Q: What does r²SCAN+rVV10 give for K2Ge3O7 (space group P-421m)?
A: The cell volume per atom is 15.3 Å³ per atom.

Task: estimate the r²SCAN+rVV10 result for Ca2VN3 (space group P-1).
Answer: formation energy per atom -1.39 eV atom⁻¹

Q: What does r2SCAN give for Th2Mo2C3 (space group C2/m)?
A: The minimum over directions of the r2SCAN phonon-limited resistivity ρ at room temperature is 27.49 μΩ·cm.

Q: What does PBEsol give for KH (space group Fm-3m)?
A: The harmonic mean of the directional hole effective masses is 1.076 mₑ, the modulus of rigidity (Hill average) is 11.43 GPa, the Hill Young's modulus EH is 27.46 GPa, the c11 is 33.67 GPa, the c12 is 6.18 GPa and the c44 is 10.10 GPa.

Task: estimate the r2SCAN result for Zn2(SeO3)Cl2 (space group P2_1/c).
Answer: high-frequency relative permittivity 3.08

Q: What does an optimally tuned hybrid (PBE-based, with a spin-orbit correction) give for LuAlSnO5 (space group Pbam)?
A: The min. direct gap minus Eg (optimally tuned hybrid DFT) is 0.10 eV.

Task: estimate the r2SCAN result for thallium purple bronze TlMo6O17.
Answer: formation energy per atom -2.06 eV atom⁻¹

Q: What does r2SCAN give for K2AgRhF6 (space group Cc)?
A: The formation energy per atom is -2.22 eV atom⁻¹.

Q: What does r²SCAN+U give for CeInPaO6 (space group Cmcm)?
A: The crystallographic density Dx is 8.42 g/cm^3 and the energy above the lowest-energy combination of other phases is 44 meV/atom.

Task: estimate the r2SCAN result for half-Heusler TiNiGe (space group F-43m).
Answer: CBM effective mass 0.94 mₑ

Q: What does r2SCAN give for BaV2H6 (space group Fd-3m)?
A: The energy above the lowest-energy combination of other phases is -6 meV/atom.

Task: estimate the PBEsol on HSE06 bands with spin–orbit coupling result for α-Zr2N2S (-1.5% biaxial strain in the (0001) plane).
Answer: 300 K electron mobility averaged over x, y and z 234.3 cm²/(V s), average in-plane electron mobility at room temperature (strain plane) 281.8 cm²/(V s), electron mobility μe normal to the strain plane at room temperature 139.2 cm²/(V s), direction-averaged hole drift mobility at room temperature 230.5 cm²/(V s), mean in-plane hole mobility at room temperature (plane of strain) 217.3 cm²/(V s) and mobility of holes along the normal to the strained plane at room temperature 256.8 cm²/(V s)

Task: estimate the HSE06 result for H3SI (space group R3m).
Answer: calculated direct band gap 4.80 eV

Q: What does PBE give for CuAl3 (space group P4/mmm)?
A: The cell volume per atom is 15.1 Å³ per atom.

Q: What does PW91 give for the GaPO4 (100) surface (space group I-4) (9.9 Å film)?
A: The valence band maximum below the vacuum level is 8.56 eV.

Q: What does r2SCAN give for YZn2 (space group Imma)?
A: The crystallographic density Dx is 6.17 g/cm^3, the energy above the lowest-energy combination of other phases is -52 meV/atom, the atomisation energy per atom is 2.81 eV atom⁻¹ and the N(EF) is 0.53 per eV per atom.

Q: What does r2SCAN give for KCr2SbO6 (space group P6_3/mcm)?
A: The crystallographic density Dx is 3.85 g/cm^3 and the atomisation energy per atom is 4.81 eV atom⁻¹.

Q: What does PBE give for beta′-TaRu?
A: The cell volume per atom is 16.0 Å³ per atom.
Experiment gives it a volume of 15.79 Å³/atom (diffraction).

Task: estimate the r²SCAN+D4 result for Hf2N2ICl (space group P-3m1).
Answer: crystallographic density Dx 7.97 g/cm^3

Q: What does PBEsol+U give for BiFeO3 (space group Pm-3m)?
A: The net spin moment is 1.00 μB per atom.
Measurements on BiFeO3 (perovskite) find a saturation moment per atom of 0.01 μB (in a saturating field, 5 K, weak ferromagnetism of canted antiferromagnet, epitaxial film, SQUID magnetometry).

Task: estimate the r²SCAN+rVV10 result for Ba2PtTe (space group R-3m).
Answer: crystallographic density Dx 6.66 g/cm^3, energy above the lowest-energy combination of other phases 121 meV/atom and atomisation energy per atom 4.63 eV atom⁻¹

Task: estimate the HSE06 result for NaBiTi2O6 (space group R3) (+1.6% uniaxial strain along [0001]).
Answer: calculated lowest direct band-gap energy E_dir 4.252 eV
In experiments on unstrained Bi0.5Na0.5TiO3 (rhombohedral perovskite, R3c), the band gap is 3.07 eV (powder, UV-vis absorption).

Task: estimate the anisotropic Eliashberg theory in r²SCAN result for Pt4Hg2Si (space group P4/mmm).
Answer: anisotropic Eliashberg Tc (r2SCAN) 0.0 K

Task: estimate the r2SCAN result for YAuGe (space group P-6m2).
Answer: crystallographic density Dx 9.51 g/cm^3, energy above the lowest-energy combination of other phases 23 meV/atom, atomisation energy per atom 4.70 eV atom⁻¹ and N(EF) 0.14 per eV per atom